First-principles data

Within r2SCAN+SOC, CsK3As2O5 (space group Cm) is found to have a valence spin splitting of 0.00 meV and a conduction spin splitting of 0.00 meV.
Within DFT-HSE06, the (110) surface of RhCo4Ga5 (space group P4/mmm) (8.2 Å film) is found to have a density of states within about 0.2 eV of the Fermi level of 0.202 states/eV per atom, a spin polarisation near the Fermi level of 4.06 % and a largest spin moment on one atom of 1.804 μB.
Within DFT-r2SCAN, RbBiCr₂O₈ (space group Pnna) is found to have a volume of 16 Å³ per atom. As measured, it has a volume of 15.76 Å³/atom (293 K, diffraction).
Within r2SCAN+rVV10, La4Bi3Se (space group P2/c) is found to have a mean Bader charge (La) of 1.56 e, a mean Bader charge (Bi) of -1.59 e and a mean Bader charge (Se) of -1.45 e.
Within DFT-r2SCAN, Na₂AuSn₃ (space group P6₃/mmc) is found to have a lattice constant a of 9.681 Å and a lattice constant c of 7.553 Å. Experiment gives it a = 9.585, c = 7.516 Å (single crystal, single-crystal X-ray diffraction).
Y₂MgRu₅Si₂ (space group P4/mbm) was studied in DFT-r2SCAN, where its field gradient Vzz (Y) equals 9.21 ×10²¹ V/m², its field gradient's asymmetry (Y) equals 0.46, its field gradient Vzz (Mg) equals -0.23 ×10²¹ V/m², its field gradient's asymmetry (Mg) equals 0.00, its quadrupole coupling size (Mg) equals 1.09 MHz and its highest NQR line (Mg) equals 0.326 MHz.
Within r2SCAN+rVV10, NaTlPb₂Br₆ (space group R3) is found to have an electrons per atom (filled shells, Br 4p) of 5.5 and a band centre from the valence band top (filled shells, Br 4p) of -1.89 eV.
CdHg2Zn2Se5 (space group I-4m2) was studied in DFT-HSE06, where its lowest optical phonon at the zone centre (negative if imaginary) equals 24.71 cm⁻¹.
Lu₁₅YO₂₄ (space group C2) was studied in DFT-r2SCAN, where its field gradient Vzz (Y) equals -6.88 ×10²¹ V/m² and its field gradient's asymmetry (Y) equals 0.53.
Rb₂AgInBr₆ (space group P2₁/c) was studied in r2SCAN+rVV10 shifted to the HSE06 gap, where its refractive index at long wavelengths equals 1.98, its electronic permittivity equals 3.92, its refractive index at 589 nm equals 2.11, its birefringence at long wavelengths equals 0.010, its birefringence at 589 nm equals 0.020 and its onset of direct absorption at 1 per μm equals 2.53 eV.
WO3 (space group P6/mmm) was studied in DFT-PBEsol, where its volume equals 11 Å³ per atom. As measured, WO3 (P21/c) has a volume of 13.22 Å³/atom (diffraction).
Within r2SCAN+rVV10, N2TeS2 (space group C2/m) is found to have a mean Bader charge (N) of -0.01 e, a mean Bader charge (Te) of 1.25 e and a mean Bader charge (S) of -0.62 e.
Rb₂LiSrCl₅ (space group Cmc2₁) was studied in r2SCAN+rVV10, where its mean electron mass equals 0.49 electron masses.
La₂RuAu (space group Amm2) was studied in DFT-r2SCAN, where its bulk modulus equals 65 GPa.
Sc₂ZrNi₄Ge₂Si₂ (space group Immm) was studied in DFT-r2SCAN, where its mean Bader charge (Sc) equals 1.57 e, its mean Bader charge (Zr) equals 1.59 e, its mean Bader charge (Ni) equals -0.47 e, its mean Bader charge (Ge) equals -0.46 e and its mean Bader charge (Si) equals -0.96 e.
Within r2SCAN+rVV10, Fm-3m Pt(111) on Pnma SrCaSi(001) is found to have a shortest distance across of 2.34 Å and an interface dipole of 3.39 eV.
a-IGZO (In:Zn:Ga = 38:36:26) was studied in r2SCAN with HSE06's shift (remark: a learned potential made the glass), where its refractive index at 633 nm equals 2.054.
SrPd2Au10 (space group Fmmm) was studied in DFT-r2SCAN, where its nearest neighbours (Pd–Au) equals 2.72 Å, its nearest neighbours (Au–Au) equals 2.76 Å and its nearest neighbours (Sr–Au) equals 3.22 Å.
La₃BeScS₇ (space group P6₃) was studied in DFT-r2SCAN, where its quadrupole coupling size (Be) equals 0.066 MHz, its highest NQR line (Be) equals 0.033 MHz, its field gradient Vzz (Sc) equals -1.10 ×10²¹ V/m², its field gradient's asymmetry (Sc) equals 0.00, its quadrupole coupling size (Sc) equals 5.85 MHz and its highest NQR line (Sc) equals 1.25 MHz.
Within DFT-HSE06, ZnAl4As4S (space group R3m) (-3.6% biaxial strain in the (0001) plane, other dimensions held) is found to have a calculated band gap of 1.8 eV.
TaBeB (space group I4₁md) was studied in DFT-r2SCAN, where its shear modulus equals 237 GPa and its Young's modulus equals 544 GPa.
CoAlGe (space group Pnma) was studied in DFT-r2SCAN, where its elastic constant (C44) equals 58.2 GPa, its elastic constant (C55) equals 103 GPa and its elastic constant (C66) equals 80.4 GPa.
Within DFT-r2SCAN, MnFeAl₄ (space group P4/mmm) (spin polarization neglected) is found to have a bulk modulus of 159 GPa.
Within r2SCAN+rVV10, HgBeO₂ (space group I-42d) is found to have an energy of formation of -1.6 eV per atom.
Ca3ZnCoO6 (space group C2/c) was studied in r2SCAN+U, where its mean on site force constant (Ca) equals 131 N/m, its mean on site force constant (Zn) equals 132 N/m, its mean on site force constant (Co) equals 548 N/m and its mean on site force constant (O) equals 172 N/m.
LuAuIn (space group P-62m) was studied in DFT-r2SCAN, where its energy of formation equals -0.8 eV per atom.
ZnCN₂ (space group I-4m2) was studied in DFT-PBEsol (remark: without LO-TO splitting), where its top optical phonon equals 2111 cm⁻¹.
Sr₈PtBi₅ (space group I-4) was studied in r2SCAN+rVV10, where its plasma frequency equals 1.21 eV, its rms Fermi velocity equals 1.75 ×10⁵ m/s, its resistivity times mean free path equals 64.2 ×10⁻¹⁶ Ω m², its lowest plasma frequency equals 1.07 eV, its highest plasma frequency equals 1.27 eV and its resistivity times mean free path along best axis equals 59.7 ×10⁻¹⁶ Ω m².
Within r2SCAN+rVV10 with HSE06 band edges, the Teᵢ defect in In₂Te₃ (space group I4₁md) (remark: further charges may be stable) is found to have a zero phonon line (hole capture at charge -2) of 1.35 eV, a relaxation energy (hole capture at charge -2) of 0.34 eV, a mean phonon energy (hole capture at charge -2) of 10 meV, a lower bound on the Huang Rhys factor (hole capture at charge -2) of 32.4, a classical barrier to nonradiative capture (hole capture at charge -2) of 0.75 eV and an emission peak if radiative (hole capture at charge -2) of 1.01 eV.
CaZr3N4 (space group P63/mmc) was studied in DFT-HSE06, where its density of states within about 0.4 eV of the Fermi level equals 0.218 states/eV per atom.
LaSi2 on Ga2AsP(001) was studied in r2SCAN with HSE06 band edges (remark: this method failed a lab check: a barrier's change between two contacts on one III–V crystal; this method failed a lab check: a barrier's change between two nitrides or other such compounds on Si or Ge), where its electron barrier equals 0.98 eV and its hole barrier equals 0.82 eV.
Within DFT-r2SCAN, Ba₆Y₂Al₄O₁₅ (space group P2/c) is found to have an electron mass (along a) of 0.46 m_e, an electron mass (along b) of 0.77 m_e and an electron mass (along c) of 1.1 m_e.